Calculated properties

Ag1 Bi1 O2(110) in Pmc2_1, No. 26, 10.6 Å thin film / PBEsol / conduction band minimum below the vacuum level: 2.87 eV
Cl2 Ge2 Se3 in Amm2, No. 38 / rev-vdW-DF2 / ΔEf: -0.51 eV per atom
F6 O7 V4 in R3, No. 146 / r2SCAN+U / ΔEf: -2.51 eV per atom
PbCdSSe in P3m1, (11-20) surface, 8.1 Å film / PBE / calculated energy band gap: 1.42 eV
Al1 Li1 O6 V4 in C2, No. 5 / r2SCAN+U / mass per unit volume: 4.88 g/cm³ / decomposition energy (negative if stable): 48 meV atom⁻¹
Co1 Fe2 Ru1 Sb8 in P2/m, No. 10 / r²SCAN (remark: the magnetic order is undecided) / magnetization M: 0.00 μB per atom
Li1 Mg1 Mn2 S4 in Pmn2_1, No. 31 / r²SCAN (remark: the magnetic order is undecided) / highest magnetic moment on any atom: 3.89 Bohr magnetons / μ_0M_s: 0.00 T / magnitude of the spin polarization at the Fermi level: 0.0 % / FM stabilisation energy against the most favourable competing order: -3.2 meV per magnetic atom
Nb1 Sb3 Sc2 in R-3m, No. 166 / PBE / ΔEf: -0.62 eV per atom
Al3 As2 P1 in P3m1, No. 156, +2% (10-10) biaxial strain / PBEsol / atomic volume: 22.7 Å³/atom
beta-TeO2 in Pbca / r2SCAN+rVV10 / pressure derivative of the average refractive index (dn/dP): 40.78 10⁻³ per GPa / maximum stress-optic coefficient: 46.77 per TPa / max. AOFM for longitudinal acoustic waves: 104.8 10⁻¹⁵ s³/kg / max. Brillouin FOM (n⁷p²/ρv): 1714.8 10⁻⁹ m² s/kg
Ti in P6/mmm, at 3 GPa / PET-OMAD-S (machine-learned potential) / atomic volume: 16.0 Å³/atom [expt.: Ti (P63/mmc) at ambient pressure: volume = 17.66 Å³/atom (diffraction)]
delafossite CuGaO2 / r²SCAN / mass per unit volume: 6.30 g/cm³ / decomposition energy (negative if stable): -12 meV atom⁻¹ / E_coh: 4.61 eV per atom [expt.: density = 6.034 g/cm³ (X-ray)]